Simulation summary

r2SCAN+U run on CsNi2F6 (space group Fd-3m), at 300 K finished: median heat-carrier MFP = 1.8 nm, thermal-conductivity-weighted median phonon group velocity = 2.0 km/s, τ_median of heat-conducting phonons = 1.1 ps
r2SCAN+U run on tetragonal CoZnGeO₄ (space group P4₁22) finished: V/N = 10.5 Å^3/atom
r2SCAN meta-GGA run on tetragonal Pd₅TaMg₄ (space group P4/mmm) finished: Fermi-level DOS projected onto Ta 5d orbitals (per eV per Ta atom) = 1.22, Fermi-level DOS projected onto Pd 4d orbitals (per eV per Pd atom) = 0.14
r2SCAN+rVV10 run on a-In₁₅Se₇₇Te₈ (remark: a learned potential made the glass; its conductivities tend to be high) finished: Cahill-Pohl minimum thermal conductivity at 300 K = 0.27 W m⁻¹ K⁻¹, high-T Cahill-Watson-Pohl minimum thermal conductivity = 0.27 W m⁻¹ K⁻¹, v_L = 2.27 km/s, shear sound velocity = 1.21 km/s
r2SCAN+rVV10 run on bcc W(110)/rhombohedral MoS₂(0001) finished: shortest distance across the interface = 2.38 Å, interface dipole = -0.11 eV
r2SCAN meta-GGA run on trigonal tungsten triboride (space group P3̄m1), (011̄1) surface finished: work function Φ = 5.09 eV
r2SCAN meta-GGA run on Y4PtGa3 (space group Imm2), (001) surface, ending in Y over Ga finished: work function Φ = 2.90 eV
r2SCAN meta-GGA run on PtAu2In6 (space group Immm) finished: modulus of elasticity in shear = 27.6 GPa, elastic modulus = 74.6 GPa, Poisson's ratio (μ) = 0.35, crystal density = 10.3 g/cm³, bulk modulus B = 84.8 GPa, universal anisotropic index = 0.10
HSE06 with spin–orbit coupling run on ZnSeTe (Te content 50%)/CdS interface, coherently strained to (001)-oriented InP finished: CBM of CdS relative to ZnSe₀.₅Te₀.₅ = -0.937 eV, VBM of ZnSe₀.₅Te₀.₅ relative to CdS = 1.091 eV, theoretical bandgap of ZnSe₀.₅Te₀.₅ = 1.938 eV, theoretical bandgap of CdS = 2.092 eV
r2SCAN+rVV10 with HSE06 band edges run on orthorhombic silicon monophosphide (space group Cmc2₁), point defect O_{P}, site 4a at 0 0.11 0.35, in the growth that favours it most finished: defect formation energy at the valence band maximum (q = +1) = 2.00 eV, defect formation energy at the valence band maximum (q = 0) = 2.71 eV, defect formation energy at the valence band maximum (q = -1) = 3.56 eV
r2SCAN+rVV10 run on monoclinic Na₃K₂CsCl₆ (space group C2/m) finished: formation energy per atom = -2.17 eV per atom
r2SCAN+rVV10 run on triclinic C₁₈H₂₀N₄O₄ (space group P1) finished: band gap pressure coefficient = -59.3 meV/GPa, theoretical hydrostatic deformation potential of the gap (dE_g/dlnV) = 0.91 eV, theoretical direct-gap volume deformation potential a_V = 0.71 eV, bulk modulus B = 15.4 GPa
r2SCAN meta-GGA run on rhombohedral chromium aluminium carbide (space group R3̄m), (112̄0) surface, 5.6 Å film finished: work function Φ = 4.21 eV
r2SCAN meta-GGA run on monoclinic Ti₃PbO₇ (space group P2₁/m) finished: V/N = 12.2 Å^3/atom
r2SCAN meta-GGA run on orthorhombic InPd₂Mg₆ (space group Immm) finished: formation energy per atom = -0.38 eV per atom
r2SCAN+rVV10 run on Cu(001)/TaN-terminated ε-Fe2N-structured Ta₂N(101̄1) interface finished: work of separation = 2.63 J/m², effective work of adhesion min(W_sep, 2γ_metal) = 2.63 J/m², equilibrium contact angle = 72.5 °, interface distance d_int = 1.87 Å
r2SCAN meta-GGA run on hexagonal CuBaP (space group P6₃/mmc) finished: V/N = 23.3 Å^3/atom
r2SCAN meta-GGA run on orthorhombic Ni₂Mg₃Y₂ (space group Cmmm) finished: imaginary dielectric function ε_2 (interband only) at 3 eV = 9.5, imaginary dielectric function ε_2 (interband only) at 5 eV = 3.1
r2SCAN+rVV10 run on ZnInBi (space group F-43m) finished: Fermi-level DOS projected onto Zn 3d orbitals (per eV per Zn atom) = 0.003, Fermi-level DOS projected onto In 5s orbitals (per eV per In atom) = 0.062, Fermi-level DOS projected onto In 5p orbitals (per eV per In atom) = 0.094, Fermi-level DOS projected onto Bi 6s orbitals (per eV per Bi atom) = 0.015, Fermi-level DOS projected onto Bi 6p orbitals (per eV per Bi atom) = 0.14
r2SCAN+rVV10 run on orthorhombic Ba₂KO (space group Cmme) finished: highest magnetic moment on any atom = 0.07 μB, μ_0M_s = 0.00 T, absolute value of the spin polarization at E_F = 0.00 %
r2SCAN meta-GGA run on MnPdCu4 (space group C2/m) finished: Mn 3d electron count per atom (filled states) = 5.5, occupied Mn 3d band centre relative to E_F = -3.36 eV, Pd 4d electron count per atom (filled states) = 9.5, occupied Pd 4d band centre relative to E_F = -3.36 eV, Cu 3d electron count per atom (filled states) = 9.8, occupied Cu 3d band centre relative to E_F = -3.00 eV
r2SCAN meta-GGA run on hexagonal close-packed titanium finished: V/N = 17.3 Å^3/atom [experiment: volume 17.66 Å³/atom (diffraction)]
r2SCAN+rVV10 run on orthorhombic Ta₂TeS₃ (space group Imm2) finished: bare plasma frequency ω_pl = 2.34 eV, root mean square (RMS) electron velocity on the Fermi surface = 2.67 ×10⁵ m/s, ρ·λ = 25.2 ×10⁻¹⁶ Ω m², smallest principal plasma frequency = 0.63 eV, plasma frequency along the direction where it is highest = 3.04 eV, resistivity scaling figure of merit ρλ for the best axis = 14.3 ×10⁻¹⁶ Ω m²
r2SCAN meta-GGA run on tetragonal Al₂CuIr₂Ti₂Mg (space group P4̄m2) finished: formation energy per atom = -0.71 eV per atom
r2SCAN meta-GGA run on rhombohedral TaZr₃C₂N₂ (space group R3̄m) finished: absorption cross section per particle volume (C_abs/V) for a small sphere immersed in water, 400 to 700 nm = 38 μm²/μm³, absorption cross section per particle volume (C_abs/V) for a small sphere immersed in water, 700 to 1350 nm = 2.2 μm²/μm³
r2SCAN meta-GGA run on rhombohedral Sr₆CdHfB₆O₁₈ (space group R3̄) finished: principal component of the electric field gradient at the strontium site = 6.20 ×10²¹ V/m², asymmetry parameter η of the Sr EFG tensor = 0.96, absolute value of the nuclear quadrupole coupling constant of strontium = 45.7 MHz, highest ν_NQR(Sr) = 7.02 MHz, principal component of the electric field gradient at the cadmium site = -2.86 ×10²¹ V/m², asymmetry parameter η of the Cd EFG tensor = 0.00
r2SCAN+U run on monoclinic strontium manganese trioxide (space group C2/c) finished: avg. Bader vol. (Sr) = 16.6 Å³, avg. Bader vol. (Mn) = 6.5 Å³, avg. Bader vol. (O) = 13.1 Å³
r2SCAN+U run on orthorhombic Co₄DyBaO₇ (space group Cmc2₁) finished: total magnetization excluding 4f moments = 0.00 μB per formula unit
DFT (PBEsol) run on hexagonal ZnLiLa₂Si₂ (space group P6̄m2) finished: near-Fermi-level density of states (DOS, window half-width ≈ 0.2 eV) = 0.541 states/eV per atom, Hill shear modulus = 44.97 GPa, E_Hill = 111.0 GPa, elastic stiffness c11 = 146.1 GPa, elastic stiffness c12 = 28.94 GPa, elastic stiffness c13 = 52.02 GPa
r2SCAN+rVV10 with HSE06 band edges run on monoclinic MgV₂O₆(001) covered by fcc Pt(110) (remark: this method failed a lab check: a barrier's change between two metals on one substrate) finished: E_c − E_F at the interface = 0.974 eV, E_F − E_v at the interface = 3.01 eV
r2SCAN+rVV10 run on Ca2Cu3O5 (space group Cmmm) finished: K_0 = 133 GPa
OFR2 run on monoclinic LiO₈ (space group C2), -1.6% biaxial strain in the (001) plane finished: near-Fermi-level density of states (DOS, window half-width ≈ 0.2 eV) = 0.266 states/eV per atom